Compound & Space group & Case & Functional & Sommerfeld coefficient γ [mJ/(mol K²)] & expt. \\
\hline
strontium nickel arsenide SrNi$_{2}$As$_{2}$ & I4/mmm, tetragonal & - & PBEsol+DMFT & 9.285 & Sommerfeld coefficient = 8.7 mJ/(mol K²) (from 0.7 to 3 K, from the heat capacity, on a single crystal) \\
Sc-Ni-Cu compound ScNiCu & I4mm, tetragonal & (110) face, slab thickness = 11.3 Å & PBEsol+DMFT & 6.111 & - \\
MoPt3 & Pmmm & - & PBEsol+DMFT & 7.120 & - \\
lanthanum titanium nitride LaTiN$_{2}$ & P4/mmm, tetragonal & - & PBEsol+DMFT & 3.328 & - \\
calcium rhodium tin germanide CaRh$_{3}$SnGe & P$\bar{6}$m2, hexagonal & - & PBEsol+DMFT & 6.714 & - \\
niobium palladium silicide NbPdSi & Pnma, orthorhombic & -2.4% biaxial strain parallel to (010) & PBEsol+DMFT & 4.230 & - \\
ordered CoPt$_{4}$Zn$_{0.5}$Cd$_{0.5}$ & I4/mmm, tetragonal & under an applied pressure of 5 GPa & PBEsol+DMFT & 80.94 & - \\
Co2PdNi2 & R-3m & (10-11) surface, 4.4 Å film & PBEsol+DMFT & 104.25 & - \\
titanium vanadium nitride TiVN & P4/mmm, tetragonal & - & PBEsol+DMFT & 7.710 & - \\
strontium palladium nickel antimonide SrPdNiSb$_{2}$ & P4/nmm, tetragonal & (100) face, slab thickness = 6.8 Å & PBEsol+DMFT & 12.065 & - \\
V4Nb4Mo & I4/mmm & - & PBEsol+DMFT & 37.359 & - \\
CoMgSb & F-43m & - & PBEsol+DMFT & 9.987 & - \\
V-W compound V$_{6}$W & P$\bar{1}$, triclinic & - & PBEsol+DMFT & 32.606 & - \\
copper silver vanadium oxide CuAg$_{3}$V$_{4}$O$_{12}$ & Immm, orthorhombic & -3% biaxial strain parallel to (001) & PBEsol+DMFT & 43.18 & - \\
Co-Pb compound Co$_{2}$Pb$_{5}$ & R$\bar{3}$m, rhombohedral & constrained to the Pt$_{2}$Pb$_{5}$ lattice & PBEsol+DMFT & 21.490 & - \\
Co-Zn-Ga compound Co$_{2}$Zn$_{2}$Ga & P4/mbm, tetragonal & (100) face, slab thickness = 8.8 Å & PBEsol+DMFT & 23.360 & - \\
Ag2V2TiS6 & C2/m & - & PBEsol+DMFT & 49.92 & - \\
Co-Ag-Cu compound Co$_{2}$AgCu & R3m, rhombohedral & - & PBEsol+DMFT & 48.80 & - \\
Sr$_{2}$CuO$_{3}$ (distrontium cuprate) & Immm, orthorhombic & +1.2% biaxial strain parallel to (001) & PBEsol+DMFT & 2.568 & - \\
tantalum chromium boride TaCrB$_{4}$ & P6/mmm, hexagonal & (11$\bar{2}$0) face, slab thickness = 6.1 Å & PBEsol+DMFT & 4.968 & - \\
V-Ru-Ir compound V$_{5}$Ru$_{4}$Ir & P4/mmm, tetragonal & - & PBEsol+DMFT & 43.16 & - \\
CoPt & P-3m1 & +1% biaxial strain in the (0001) plane, other dimensions held & PBEsol+DMFT & 50.12 & - \\
V5Se2 & I4/mmm & - & PBEsol+DMFT & 22.127 & - \\
ordered Zr$_{0.5}$Ti$_{0.5}$As & P$\bar{6}$m2, hexagonal & - & PBEsol+DMFT & 2.122 & - \\
Co2Pt & Pnma & - & PBEsol+DMFT & 50.49 & - \\
VB (vanadium monoboride) & P2$_{1}$/m, monoclinic & - & PBEsol+DMFT & 1.768 & - \\
Ti-Rh compound Ti$_{8}$Rh & I4/mmm, tetragonal & - & PBEsol+DMFT & 44.424 & - \\
VS (vanadium monosulfide) & Pnma, orthorhombic & +0.75% shear, axes [001] and [100] & PBEsol+DMFT & 7.016 & - \\
Y4FeRuNi2 & I4/mmm, tetragonal & - & PBEsol+DMFT & 14.152 & - \\
L12 trinickel aluminide (Ni3Al) & - & -0.8% biaxial strain parallel to (001) & PBEsol+DMFT & 21.016 & unstrained Ni3Al (Cu3Au type, Pm-3m): Sommerfeld coefficient = 26 mJ/(mol K²) \\
Ti-Ta compound TiTa$_{7}$ & P4/mmm, tetragonal & uniaxial strain ε = -1% along [001] & PBEsol+DMFT & 30.520 & - \\
W-Mn-Pt compound WMn$_{2}$Pt & P4/mmm, tetragonal & - & PBEsol+DMFT & 27.160 & - \\